{"compound": "Te3 V1", "space_group": "No. 11", "method": "r²SCAN+rVV10", "bulk modulus [GPa]": 21}
{"compound": "Hg1 Pb2 Sr4", "space_group": "No. 166", "system": "Lu substitutional on Sr (7-fold site), substituted fraction x = 1/16", "method": "HSE06", "largest spin moment on one atom [μB]": 0.115}
{"compound": "Fe6 Ir1 Rh1 Ti8", "space_group": "No. 139", "method": "LDA", "remark": "doubtful: it includes the strain energy of another functional's geometry", "formation energy [eV/atom]": -0.58}
{"compound": "CaSc5Se6", "space_group": "C2/m", "method": "r²SCAN", "wavelength (dip in reflectance) [nm]": 490, "reflectance (dip in reflectance) [%]": 5}
{"compound": "As1 Ba1 Sr1", "space_group": "No. 139", "method": "PET-OMat-S (machine-learned potential)", "shear modulus (Hill average) [GPa]": 18.56, "Young's modulus (Hill average) [GPa]": 44.77, "elastic constant C11 [GPa]": 46.77, "elastic constant C12 [GPa]": 0.87, "elastic constant C13 [GPa]": 17.28, "elastic constant C33 [GPa]": 83.29}
{"compound": "La6C2NCl3", "space_group": "C2/m", "method": "r²SCAN", "states at the Fermi level per eV per atom of its element (La 5d)": 0.68, "states at the Fermi level per eV per atom of its element (La 4f)": 0.083, "states at the Fermi level per eV per atom of its element (C 2p)": 0.055, "states at the Fermi level per eV per atom of its element (N 2p)": 0.020, "states at the Fermi level per eV per atom of its element (Cl 3p)": 0.026}
{"compound": "(110)-oriented Ni1 Pd1 Si2 surface", "space_group": "No. 26", "system": "terminated by Si over Si and NiPd", "method": "r²SCAN", "outer atoms move out from slab middle (Si) [Å]": -0.24}
{"compound": "C4H3BrO4", "space_group": "No. 2", "method": "r²SCAN+rVV10", "mean Bader charge (C) [e]": 0.85, "mean Bader charge (H) [e]": 0.49, "mean Bader charge (O) [e]": -1.23, "mean Bader charge (Br) [e]": 0.05}
{"compound": "Fe1 Pr1 Si1", "space_group": "No. 129", "method": "r²SCAN", "shear modulus [GPa]": 36.7, "Young's modulus [GPa]": 94.5, "Poisson ratio": 0.29, "density [g/cm³]": 6.20, "hydrostatic bulk modulus [GPa]": 73.7, "universal anisotropy index": 0.85}
{"compound": "Ir2Si/6H-SiC(0001) contact", "method": "r²SCAN with HSE06 band edges", "remark": "this method failed its lab check", "electron barrier [eV]": 1.46, "hole barrier [eV]": 1.45}
{"compound": "Ag3 Bi1 Mg4", "space_group": "No. 166", "method": "r²SCAN", "states at the Fermi level per eV per atom of its element (Ag 4d)": 0.025, "states at the Fermi level per eV per atom of its element (Bi 6s)": 0.021, "states at the Fermi level per eV per atom of its element (Bi 6p)": 0.26}
{"compound": "Ga3 Ni2 Y1", "space_group": "No. 191", "method": "r²SCAN", "remark": "metallic, and in good metals electrons carry most of the heat", "bulk over shear modulus": 1.68, "longitudinal sound speed [km/s]": 5.52, "transverse sound speed [km/s]": 3.18, "mean sound speed [km/s]": 3.53, "Debye temperature [K]": 423, "minimum lattice thermal conductivity [W/(m K)]": 1.1}
{"compound": "(100)-oriented luzonite-type In0.25Ga0.75As surface", "system": "terminated by half a layer of Ga over 2 As, from the bulk band edges", "method": "HSE06", "surface electron affinity [eV]": 4.00}
{"compound": "C2 Ta3", "space_group": "No. 167", "method": "r²SCAN", "plasma frequency [eV]": 3.92, "rms Fermi velocity [×10⁵ m/s]": 3.82, "resistivity times mean free path [×10⁻¹⁶ Ω m²]": 13.2, "lowest plasma frequency [eV]": 3.32, "highest plasma frequency [eV]": 4.90, "resistivity times mean free path along best axis [×10⁻¹⁶ Ω m²]": 8.66}
{"compound": "PbBF5", "space_group": "Pmn21", "method": "AM05", "calculated smallest direct gap [eV]": 5.561}
{"compound": "K2CePaSe4", "space_group": "P2/m", "method": "r²SCAN+rVV10", "plasma frequency [eV]": 0.88, "rms Fermi velocity [×10⁵ m/s]": 1.74, "resistivity times mean free path [×10⁻¹⁶ Ω m²]": 117, "lowest plasma frequency [eV]": 0.76, "highest plasma frequency [eV]": 1.01, "resistivity times mean free path along best axis [×10⁻¹⁶ Ω m²]": 84.8}
{"compound": "Bi1 Pd15 Zn4", "space_group": "No. 123", "method": "r²SCAN", "unscreened plasma energy of free electrons [eV]": 3.68, "least unscreened plasma energy over polarisations [eV]": 3.43, "plasmonic quality −ε1/ε2 at 633 nm": 0.30, "sunlight absorbed by an opaque piece [%]": 33, "daylight through a 10 nm film [%]": 20, "width of hyperbolic range [eV]": 0.00}
{"compound": "ordered Zr0.5Ti0.5AgSi2", "space_group": "No. 99", "method": "HSE06", "formation energy [eV/atom]": -0.29}
{"compound": "Cu1 Pt2 S4", "space_group": "No. 10", "method": "HSE06 + spin-orbit coupling", "undoped conductivity over relaxation time (best conducting, 600 K) [×10¹⁸ per Ω m s]": 0.00081, "undoped conductivity over relaxation time (best conducting, 900 K) [×10¹⁸ per Ω m s]": 0.046, "undoped conductivity over relaxation time (second, 600 K) [×10¹⁸ per Ω m s]": 0.00037, "undoped conductivity over relaxation time (second, 900 K) [×10¹⁸ per Ω m s]": 0.019, "undoped conductivity over relaxation time (third, 600 K) [×10¹⁸ per Ω m s]": 0.00029, "undoped conductivity over relaxation time (third, 900 K) [×10¹⁸ per Ω m s]": 0.016}
{"compound": "NiSb(10-10) [P63/mmc]/CaZn2P2(10-11) [P-3m1] interface", "method": "r²SCAN+rVV10 with HSE06 band edges", "remark": "this method failed a lab check: a barrier's change between two metals on one substrate", "electron barrier [eV]": 1.28, "hole barrier [eV]": 0.21}
{"compound": "Nb2 O7 Sn2", "space_group": "No. 12", "method": "optB88-vdW", "remark": "doubtful", "electron effective mass [m_e]": 1.25}
{"compound": "ZnB2O4", "space_group": "C2/c", "system": "at 300 K", "method": "r²SCAN", "lattice thermal conductivity [W/(m K)]": 9.2, "isotopically pure lattice thermal conductivity [W/(m K)]": 9.5, "lattice thermal conductivity in 100 nm grains [W/(m K)]": 7.2, "lattice thermal diffusivity [mm²/s]": 3.2, "isochoric heat capacity [MJ/(m³ K)]": 2.85, "heat capacity weighted anharmonic linewidth percent of frequency": 1.6}
{"compound": "chalcopyrite CuGaS2", "space_group": "I-42d", "method": "r²SCAN", "lattice thermal conductivity along a at 300 K by the Boltzmann equation in r2SCAN [W/(m K)]": 10.66, "lattice thermal conductivity along b at 300 K by the Boltzmann equation in r2SCAN [W/(m K)]": 10.66, "lattice thermal conductivity along c at 300 K by the Boltzmann equation in r2SCAN [W/(m K)]": 12.01, "free path beyond which half of the heat is carried at 300 K by the Boltzmann equation in r2SCAN [nm]": 220.4, "mean lattice thermal conductivity with one isotope of each element at 300 K by the Boltzmann equation in r2SCAN [W/(m K)]": 11.18, "share of the heat-carrying phonons' scattering that is by four-phonon collisions in r2SCAN at 300 K [%]": 13.1, "measured": "thermal conductivity = 9.3 W/(m K) (295 K)"}
{"compound": "Al5 Ti1", "space_group": "No. 8", "method": "HSE06", "remark": "doubtful: it includes the strain energy of another functional's geometry", "formation energy [eV/atom]": -0.17}
{"compound": "(112)-oriented Hg6 Pr1 surface", "space_group": "No. 123", "method": "r²SCAN", "surface energy [J/m2]": 0.51}
{"compound": "ordered Mg0.75Cd0.25Te", "space_group": "No. 115", "method": "r²SCAN+rVV10 and r²SCAN", "largest shear thickness coupling k2 [%]": 1.4, "largest clamped film e31f [C/m²]": 0.15, "largest harvesting figure [GPa]": 0.3}
{"compound": "ordered BaAu2In1.5Ga0.5", "space_group": "No. 115", "method": "r²SCAN", "states at the Fermi level [per eV per atom]": 0.54}
{"compound": "Zn(NO3)2·2H2O", "space_group": "P21/c", "system": "(001) surface, ending in 2 O over N", "method": "r²SCAN+rVV10", "surface energy [J/m2]": 0.39}
{"compound": "La2RhPd4Sb3", "space_group": "P-4m2", "method": "r²SCAN", "electrons per atom (filled shells, Pd 4d)": 9.3, "band centre from the Fermi level (filled shells, Pd 4d) [eV]": -3.38, "electrons per atom (filled shells, Sb 5s)": 1.5, "band centre from the Fermi level (filled shells, Sb 5s) [eV]": -10.10, "electrons per atom (filled shells, Sb 5p)": 3.4, "band centre from the Fermi level (filled shells, Sb 5p) [eV]": -3.59}
{"compound": "C1 Cu1 Na2 O7 S1", "space_group": "No. 11", "method": "r²SCAN", "energy above hull [meV/atom]": 32, "cohesive energy [eV/atom]": 4.64, "density [g/cm³]": 2.88}
{"compound": "BaPdAs2", "space_group": "Cmcm", "system": "on the lattice of BaPdSb2", "method": "optPBE-vdW", "density of states within about 0.2 eV of the Fermi level [states/eV per atom]": 0.508}
{"compound": "Ga1 Mg1 Ni6", "space_group": "No. 123", "system": "lattice parameters set to MgPt6Ga values", "method": "r²SCAN", "calculated band gap [eV]": 0.00}